Calculated properties

Eliashberg theory (on r2SCAN's linear response, with PBEsol's spin-orbit correction) run on C40 TaSi2 finished: electronic heat capacity coefficient calculated with r2SCAN, after any correction for spin-orbit interaction = 3.15 mJ/(mol K²), superconducting transition temperature from anisotropic Eliashberg theory in r2SCAN, including any correction for spin-orbit coupling = 0.5 K, λ_e-ph = 0.40, T_c (isotropic Migdal–Eliashberg) = 0.4 K, clean-limit λ_L (r2SCAN, SOC-corrected where applicable) = 64 nm, intrinsic coherence length ξ_0 (r²SCAN, SOC-corrected where applicable) = 1079 nm; vs measured: Sommerfeld coefficient = 3.21 mJ/(mol K²) (low-temperature specific heat), superconducting temperature = 0.35 K (on a single crystal)
PBEsol+DMFT run on tetragonal Rh2YP2 (P4/nmm, tetragonal), uniaxial [001] strain of +2% finished: electronic specific heat coefficient = 5.900 mJ/(mol K²)
r2SCAN+rVV10 run on rhombohedral BiY8Sb3Te4 (R-3m, rhombohedral) finished: energy above the hull (EAH) = 3 meV atom⁻¹, cohesive energy = 4.97 eV per atom, total DOS at the Fermi energy = 0.38 per eV per atom, bare Sommerfeld coefficient = 14.4 mJ/(mol K²), calculated density = 6.33 g/cm3, formation energy per atom including spin-orbit coupling = -1.479 eV per atom
r2SCAN run on amorphous Fe70Co18B12 (remark: a learned potential made the glass) finished: S_vib at room temperature = 3.19 k_B per atom, zero-point energy = 44.1 meV atom⁻¹
r2SCAN run on orthorhombic CuLaBaS3 (Pnma, orthorhombic) finished: heat capacity at 50 K and constant volume = 48.6 J/(mol K), heat capacity at 100 K and constant volume = 97.8 J/(mol K), heat capacity at 200 K and constant volume = 132.0 J/(mol K), heat capacity at 298 K and constant volume = 141.0 J/(mol K), heat capacity at 600 K and constant volume = 147.6 J/(mol K), heat capacity at 1000 K and constant volume = 148.8 J/(mol K)
r2SCAN run on monoclinic Ga5Au2Mg12 (C2/m, monoclinic) finished: energy above the hull (EAH) = 84 meV atom⁻¹, cohesive energy = 2.38 eV per atom, total DOS at the Fermi energy = 0.32 per eV per atom, bare Sommerfeld coefficient = 14.1 mJ/(mol K²), calculated density = 4.56 g/cm3, formation energy per atom including spin-orbit coupling = -0.203 eV per atom
r2SCAN run on glassy Fe-Co-P (19 at.% Co and 15 at.% P, balance Fe) (remark: a learned potential made the glass) finished: S_vib at room temperature = 3.49 k_B per atom, zero-point energy = 38.7 meV atom⁻¹
r2SCAN run on orthorhombic GaAuY (Imm2, orthorhombic) finished: energy above the hull (EAH) = 0.0 meV atom⁻¹, cohesive energy = 4.38 eV per atom, total DOS at the Fermi energy = 0.30 per eV per atom, bare Sommerfeld coefficient = 2.13 mJ/(mol K²), calculated density = 9.56 g/cm3, formation energy per atom including spin-orbit coupling = -0.947 eV per atom
r2SCAN+rVV10 run on trigonal TaBS (P-3m1, trigonal) finished: energy above the hull (EAH) = 17 meV atom⁻¹, cohesive energy = 6.95 eV per atom, total DOS at the Fermi energy = 0.16 per eV per atom, bare Sommerfeld coefficient = 1.11 mJ/(mol K²), calculated density = 8.83 g/cm3, formation energy per atom including spin-orbit coupling = -1.033 eV per atom
r2SCAN run on hexagonal Ru2GdBa3O9 (P63/mmc, hexagonal) finished: vibrational entropy S_vib at T = 50 K = 42 J/(mol K), vibrational entropy S_vib at T = 100 K = 125 J/(mol K), vibrational entropy S_vib at T = 200 K = 273 J/(mol K), vibrational entropy S_vib at T = 298 K = 387 J/(mol K), vibrational entropy S_vib at T = 600 K = 621 J/(mol K), vibrational entropy S_vib at T = 1000 K = 806 J/(mol K)
PBEsol+DMFT run on cubic Au3Mo4O12 (Im-3, cubic), +2% (001) biaxial strain finished: electronic specific heat coefficient = 19.46 mJ/(mol K²)
r2SCAN run on cubic Laves phase Al2Tb finished: energy above the hull (EAH) = 0.0 meV atom⁻¹, total DOS at the Fermi energy = 0.73 per eV per atom, bare Sommerfeld coefficient = 5.16 mJ/(mol K²), calculated density = 5.84 g/cm3; vs measured: density = 5.807 g/cm³ (X-ray density)
PBEsol+DMFT run on tetragonal Ni4Co3Mo (I4/mmm, tetragonal) finished: electronic specific heat coefficient = 87.60 mJ/(mol K²)
r2SCAN run on Fe3Al2B2 (Cmmm) finished: energy above the hull (EAH) = 29 meV atom⁻¹, cohesive energy = 5.06 eV per atom, total DOS at the Fermi energy = 0.34 per eV per atom, bare Sommerfeld coefficient = 5.60 mJ/(mol K²), calculated density = 5.77 g/cm3
r2SCAN run on hexagonal Co12Nd2P7 (P-6, hexagonal) finished: energy above the hull (EAH) = 0.0 meV atom⁻¹, total DOS at the Fermi energy = 0.38 per eV per atom, bare Sommerfeld coefficient = 18.7 mJ/(mol K²), calculated density = 7.83 g/cm3, total magnetic moment without the 4f contribution = 9.36 μB per formula unit
r2SCAN run on monoclinic Bi2Rh (P21/c, monoclinic) finished: energy above the hull (EAH) = 0.0 meV atom⁻¹, cohesive energy = 3.56 eV per atom, total DOS at the Fermi energy = 0.17 per eV per atom, bare Sommerfeld coefficient = 1.23 mJ/(mol K²), calculated density = 11.63 g/cm3, formation energy per atom including spin-orbit coupling = -0.163 eV per atom; vs measured: density = 12.06 g/cm³ (α, powder, 293 K, annealed at 250 C, immersion in CCl4)
PBEsol+DMFT run on tetragonal CuIr2O6 (P42/mnm, tetragonal), (100) surface, 4.5 Å thick film finished: electronic specific heat coefficient = 16.200 mJ/(mol K²)
r2SCAN run on tetragonal MnNb2Ta2 (I4/mmm, tetragonal) finished: energy above the hull (EAH) = 55 meV atom⁻¹, cohesive energy = 6.40 eV per atom, total DOS at the Fermi energy = 0.75 per eV per atom, bare Sommerfeld coefficient = 8.90 mJ/(mol K²), calculated density = 12.18 g/cm3, formation energy per atom including spin-orbit coupling = -0.007 eV per atom
r2SCAN+rVV10 run on orthorhombic NbCuK2S4 (Fddd, orthorhombic) finished: vibrational entropy S_vib at T = 50 K = 40.0 J/(mol K), vibrational entropy S_vib at T = 100 K = 107.2 J/(mol K), vibrational entropy S_vib at T = 200 K = 208.8 J/(mol K), vibrational entropy S_vib at T = 298 K = 279.2 J/(mol K), vibrational entropy S_vib at T = 600 K = 412.0 J/(mol K), vibrational entropy S_vib at T = 1000 K = 512.0 J/(mol K)
r2SCAN run on orthorhombic Ti2Si (Pnma, orthorhombic) finished: energy above the hull (EAH) = 74 meV atom⁻¹, cohesive energy = 5.32 eV per atom, total DOS at the Fermi energy = 0.79 per eV per atom, bare Sommerfeld coefficient = 5.58 mJ/(mol K²), calculated density = 4.50 g/cm3
r2SCAN+rVV10 run on tetragonal GaHg2AgSe4 (I-42m, tetragonal) finished: energy above the hull (EAH) = 14 meV atom⁻¹, cohesive energy = 2.68 eV per atom, total DOS at the Fermi energy = 0.002 per eV per atom, bare Sommerfeld coefficient = 0.032 mJ/(mol K²), calculated density = 6.96 g/cm3, formation energy per atom including spin-orbit coupling = -0.375 eV per atom
r2SCAN run on monoclinic VCeO4Cl (C2/m, monoclinic) finished: heat capacity at 50 K and constant volume = 30.8 J/(mol K), heat capacity at 100 K and constant volume = 74.2 J/(mol K), heat capacity at 200 K and constant volume = 118.3 J/(mol K), heat capacity at 298 K and constant volume = 139.3 J/(mol K), heat capacity at 600 K and constant volume = 162.4 J/(mol K), heat capacity at 1000 K and constant volume = 170.1 J/(mol K)
r2SCAN run on Pd2Sn with 2/16 substitution of Pd atoms by Ni and 4/8 substitution of Sn atoms by Sb finished: relative volume of formation = -13.8 %, Δ_fH = -0.442 eV/atom, formation energy relative to competing phases = 0.042 eV/atom
r2SCAN+rVV10 run on ZnPt3O8 (R-3m) finished: heat capacity at 50 K and constant volume = 36 J/(mol K), heat capacity at 100 K and constant volume = 80 J/(mol K), heat capacity at 200 K and constant volume = 166 J/(mol K), heat capacity at 298 K and constant volume = 220 J/(mol K), heat capacity at 600 K and constant volume = 275 J/(mol K), heat capacity at 1000 K and constant volume = 290 J/(mol K)
r2SCAN run on chalcopyrite MgGeAs2 finished: directionally averaged linear coefficient of thermal expansion (CTE) at room temperature = 4.982 ppm/°C, heat-capacity-weighted average of the mode Grüneisen parameters at room temperature = 0.577, constant-pressure heat capacity (Cp) at room temperature = 92.16 J/(mol K), entropy S at T = 298.15 K = 127.64 J/(mol K)
r2SCAN run on triclinic In3Ca8 (P-1, triclinic) finished: energy above the hull (EAH) = 0.0 meV atom⁻¹, cohesive energy = 2.59 eV per atom, total DOS at the Fermi energy = 0.32 per eV per atom, bare Sommerfeld coefficient = 8.2 mJ/(mol K²), calculated density = 3.01 g/cm3
r2SCAN run on tetragonal SnPt6Mn (P4/mmm, tetragonal) finished: energy above the hull (EAH) = 12 meV atom⁻¹, cohesive energy = 5.51 eV per atom, total DOS at the Fermi energy = 0.73 per eV per atom, bare Sommerfeld coefficient = 13.68 mJ/(mol K²), calculated density = 17.82 g/cm3, formation energy per atom including spin-orbit coupling = -0.411 eV per atom
r2SCAN run on rhombohedral SnAl6Ga12 (R-3m, rhombohedral) finished: energy above the hull (EAH) = 85 meV atom⁻¹, cohesive energy = 3.01 eV per atom, total DOS at the Fermi energy = 0.33 per eV per atom, bare Sommerfeld coefficient = 15.0 mJ/(mol K²), calculated density = 5.24 g/cm3, formation energy per atom including spin-orbit coupling = 0.085 eV per atom
r2SCAN run on tetragonal AgRuLa2 (P4/mmm, tetragonal) finished: energy above the hull (EAH) = 39 meV atom⁻¹, cohesive energy = 4.51 eV per atom, total DOS at the Fermi energy = 0.69 per eV per atom, bare Sommerfeld coefficient = 6.52 mJ/(mol K²), calculated density = 8.09 g/cm3
r2SCAN run on orthorhombic Co5B16 (Pmma, orthorhombic) finished: vibrational entropy S_vib at T = 50 K = 4 J/(mol K), vibrational entropy S_vib at T = 100 K = 29 J/(mol K), vibrational entropy S_vib at T = 200 K = 122 J/(mol K), vibrational entropy S_vib at T = 298 K = 225 J/(mol K), vibrational entropy S_vib at T = 600 K = 494 J/(mol K), vibrational entropy S_vib at T = 1000 K = 735 J/(mol K)
r2SCAN+rVV10 run on rhombohedral Sn2SrP2 (R-3m, rhombohedral) finished: energy above the hull (EAH) = 0.0 meV atom⁻¹, cohesive energy = 3.82 eV per atom, total DOS at the Fermi energy = 0.03 per eV per atom, bare Sommerfeld coefficient = 0.35 mJ/(mol K²), calculated density = 4.99 g/cm3, formation energy per atom including spin-orbit coupling = -0.617 eV per atom
PBEsol+DMFT run on NbMo3CN3 (P3m1) finished: electronic specific heat coefficient = 7.640 mJ/(mol K²)